DFT results

Q: What does DFT-HSE06 give for InZr6Al (No. 123) (remark: without LO-TO splitting)?
A: The highest zone-center phonon frequency is 254 cm-1.

Q: What does DFT-HSE06 give for Ga3Al2Bi5 (No. 5)?
A: The formation energy is -0.04 eV/atom.

Task: estimate the a hydrogen-like model (on r2SCAN+rVV10's band mass) result for a Be interstitial in TiS2 (No. 166) (remark: a hydrogen-like estimate).
Answer: defect's donor level, below the conduction-band bottom 0.00 eV and defect's deepest level, from the nearer band edge 0.02 eV

Q: What does DFT-PBEsol give for Ir4BeB2P (101) (No. 140) (remark: perhaps lowered by a distortion)?
A: The surface energy is 1.44 J/m2.

Q: What does DFT-r2SCAN give for YCo2RhB2 (Cmmm)?
A: The mean spins with what they induce (Co) is 0.47 μB.

Task: estimate the DFT-r2SCAN result for a neutral missing Rh atom (site 1 of 5) in ScZr3Rh12 (No. 123) (calculated in a cell of 32 atoms).
Answer: density of states within about 0.4 eV of the Fermi level 0.857 states/eV per atom

Q: What does DFT-r2SCAN give for BaTi2PdAs4 (Pbcm)?
A: The formation energy is -0.93 eV/atom.

Q: What does DFT-HSE06 give for PbMn2Cl6 (No. 162) (ε_[0001] = +1%, uniaxial)?
A: The largest spin moment on one atom is 4.556 μB.

Task: estimate the revPBE result for CuFeSe2 (P-42m).
Answer: calculated band gap 0.11 eV

Q: What does DFT-r2SCAN give for CuC2N3 (Pnma) (-1% biaxial strain in the (001) plane)?
A: The longest distance from Cu to its first shell of neighbours is 1.815 Å.

Task: estimate the rev-vdW-DF2 result for ReB2 (No. 166).
Answer: density of states within about 0.2 eV of the Fermi level 0.291 states/eV per atom

Task: estimate the r2SCAN+D3(BJ) result for an atomically thin sheet of Sb4SeTe5 (No. 10) (number of layers: 1).
Answer: cleavage energy 0.33 J/m2

Q: What does r2SCAN+rVV10 give for Hg7In32CrSe24 (No. 1) (remark: the magnetic order is undecided)?
A: The largest atomic moment is 3.51 μB, the magnetisation is 0.02 T, the size of the spin polarisation at Fermi level is 12 % and the lead of parallel spins over the best other order is 0.0 meV per magnetic atom.

Task: estimate the DFT-r2SCAN result for Hf4Fe3Zn (P4/mmm).
Answer: volume 16.2 Å³/atom

Q: What does r2SCAN+U give for AlW3O8 (No. 2) (remark: One compound that might be among its lowest competing phases, W8O21 (from the Materials Project, space group Pbam, with 116 atoms in its primitive cell), went uncalculated, so the energy above the hull may be too low)?
A: The energy above hull is 55 meV/atom.

Q: What does r2SCAN+U give for Mg2CrV3O8 (No. 148)?
A: The energy above hull is 2 meV/atom and the density is 4.26 g/cm³.